Simulation summary

We ran HSE06 on PdRuF6 in R-3 and found that its theoretical direct gap Eg^dir is 2.36 eV. We ran HSE06 on Dy2Te4SO14 in P-1, #2 (remark: 4f levels left out) and found that its theoretical direct gap Eg^dir is 4.93 eV, its theoretical band gap with SOC is 4.87 eV and its theoretical smallest direct gap including spin–orbit coupling (SOC) is 4.89 eV. When CaHAsO4·H2O in Pbcn, #60 is calculated with HSE06, the theoretical direct gap Eg^dir is 6.28 eV and the theoretical band gap with SOC is 6.28 eV. When YPbCsI6 in P312, #149 is calculated with r²SCAN+rVV10, the theoretical direct gap Eg^dir is 3.50 eV and the theoretical band gap with SOC is 2.70 eV. When Sr4PBr5 in C2/m, #12 is calculated with HSE06, the theoretical direct gap Eg^dir is 2.80 eV and the theoretical band gap with SOC is 2.78 eV. When vacancy-ordered double perovskite cesium hexabromotellurate in Fm-3m, #225 (using the r2SCAN-rVV10 relaxed structure) is calculated with GLLB-SC, the theoretical direct gap Eg^dir is 3.39 eV. When MnNi2S6 in C2/m, #12 is calculated with r²SCAN+rVV10, the theoretical direct gap Eg^dir is 0.15 eV. When TiAmLiO4 in P4/nmm, #129 is calculated with HSE06, the theoretical direct gap Eg^dir is 1.89 eV. When SnGa2ZnN4 in P-42m, #111 is calculated with HSE06, the theoretical direct gap Eg^dir is 1.86 eV. We ran HSE06 on MgAgF3 in R-3, #148 and found that its theoretical direct gap Eg^dir is 3.99 eV and its theoretical band gap with SOC is 3.91 eV. When SnLi2RbF8 in P-1, #2 is calculated with HSE06, the theoretical direct gap Eg^dir is 4.37 eV and the theoretical band gap with SOC is 4.37 eV. We ran HSE06 on NiMnP2O8 in P2_1/m, #11 and found that its theoretical direct gap Eg^dir is 2.07 eV. When AlSiPS in P3m1, #156 is calculated with HSE06, the theoretical direct gap Eg^dir is 2.75 eV and the theoretical band gap with SOC is 1.70 eV. When LaDyTi2O5S2 in Cmmm is calculated with HSE06 (remark: 4f levels left out), the theoretical direct gap Eg^dir is 1.95 eV and the theoretical band gap with SOC is 1.87 eV. When Ca4TiO5 in Cmcm is calculated with r²SCAN+U, the theoretical direct gap Eg^dir is 1.46 eV. When Bi2CaO6 in P-31m, #162 is calculated with HSE06, the theoretical direct gap Eg^dir is 2.83 eV, the theoretical band gap with SOC is 2.67 eV and the theoretical smallest direct gap including spin–orbit coupling (SOC) is 2.87 eV. When CaAl2Si2O7(OH)2·H2O in Cmcm, #63 is calculated with rev-vdW-DF2, the theoretical direct gap Eg^dir is 5.23 eV. We ran HSE06 on KLiCeBr5 in C2/c and found that its theoretical direct gap Eg^dir is 4.81 eV. We ran HSE06 on Ba3SiO in Pnma, #62 and found that its theoretical direct gap Eg^dir is 0.60 eV and its theoretical band gap with SOC is 0.60 eV. Experiment gives it a band gap of 0.62 eV (orthorhombic inverse perovskite, ceramic, 300 K, diffuse reflectance). When CaLiI3 in P2_1/m, #11 is calculated with HSE06, the theoretical direct gap Eg^dir is 4.76 eV, the theoretical band gap with SOC is 4.47 eV and the theoretical smallest direct gap including spin–orbit coupling (SOC) is 4.47 eV. We ran HSE06 on C36H16F10O2 in P-1, #2 and found that its theoretical direct gap Eg^dir is 2.42 eV and its theoretical band gap with SOC is 2.42 eV. When BaSrAuO3 in C2/m is calculated with HSE06, the theoretical direct gap Eg^dir is 0.75 eV. When KGaBiH in P3m1 is calculated with HSE06, the theoretical direct gap Eg^dir is 0.45 eV and the theoretical band gap with SOC is 0.00 eV. We ran HSE06 on Al10PtBa3O20 in C2/m, #12 and found that its theoretical direct gap Eg^dir is 4.66 eV, its theoretical band gap with SOC is 4.65 eV and its theoretical smallest direct gap including spin–orbit coupling (SOC) is 4.68 eV.